{"formula": "SnBiSbTe4", "sg": "R3m", "case": "neutral Te vacancy (next to 3 Sb and 3 Sn), 28-atom cell", "xc": "DFT (LDA)", "computed widest gap near the Fermi level [eV]": 0.212, "computed gap between filled and empty levels [eV]": 0.148}
{"formula": "Al3As2Sb", "sg": "No. 156", "case": "neutral V_Sb (site 2 of 2), 36 atoms per supercell", "xc": "PBE0", "computed widest gap near the Fermi level [eV]": 0.805, "computed gap between filled and empty levels [eV]": 0.226, "largest spin moment on one atom [μB]": 0.064}
{"formula": "Bi3SbSe3Te3", "sg": "No. 1", "case": "Pb_Bi (site 1 of 3), site fraction 1/9", "xc": "r2SCAN+rVV10", "computed widest gap near the Fermi level [eV]": 0.421, "computed gap between filled and empty levels [eV]": 0.000}
{"formula": "InTe", "sg": "No. 187", "case": "neutral V_Te (site 2 of 2), 32 atoms per supercell", "xc": "HSE06+D3(BJ)", "computed widest gap near the Fermi level [eV]": 0.282, "computed gap between filled and empty levels [eV]": 0.282, "measured": "undoped InTe (tetragonal TlSe-type, I4/mcm): band gap = 0.4 eV (77 K, scanning tunnelling spectroscopy)"}
{"formula": "ferroelectric LiTaO3", "sg": "R3c", "xc": "r2SCAN+D3(BJ)", "computed widest gap near the Fermi level [eV]": 4.420, "computed gap between filled and empty levels [eV]": 4.420, "measured": "band gap = 4.64 eV (optical absorption edge)"}
{"formula": "rutile-type SiO2", "xc": "B3LYP", "computed widest gap near the Fermi level [eV]": 8.016, "computed gap between filled and empty levels [eV]": 8.016, "measured": "optical gap = 8.75 eV (single crystal, 290 K, optical absorption threshold)"}
{"formula": "Si2CO2", "case": "Ga substituting for Si in a sheet, 1 in 8", "xc": "PBE+D3(BJ)", "computed widest gap near the Fermi level [eV]": 1.689, "computed gap between filled and empty levels [eV]": 0.000}
{"formula": "tetragonal CsHF2", "sg": "No. 140", "xc": "HSE06@PBE", "computed widest gap near the Fermi level [eV]": 8.605, "computed gap between filled and empty levels [eV]": 8.605}
{"formula": "In2Al3As5", "sg": "No. 160", "case": "Te_As (site 3 of 5), 20% Te doping", "xc": "DFT-PBEsol", "computed widest gap near the Fermi level [eV]": 0.241, "computed gap between filled and empty levels [eV]": 0.000}
{"formula": "GaBP2", "sg": "No. 156", "case": "neutral B_Ga, 36 atoms per supercell", "xc": "PBE0@PBE", "computed widest gap near the Fermi level [eV]": 1.881, "computed gap between filled and empty levels [eV]": 1.881}
{"formula": "beta-ZrNCl", "case": "neutral O_i, 24 atoms per supercell", "xc": "PBE0@PBE", "computed widest gap near the Fermi level [eV]": 3.808, "computed gap between filled and empty levels [eV]": 3.808, "measured": "undoped ZrNCl (R-3m): band gap = 2.5 eV"}
{"formula": "C11b FeAl2", "xc": "B3LYP", "computed widest gap near the Fermi level [eV]": 1.421, "computed gap between filled and empty levels [eV]": 1.421}